DFT results

DFT-r2SCAN gives Co3O4 (Fd-3m) a bulk modulus of 230 GPa. In experiments on Co3O4 (Fd-3m), the bulk modulus is 190 GPa.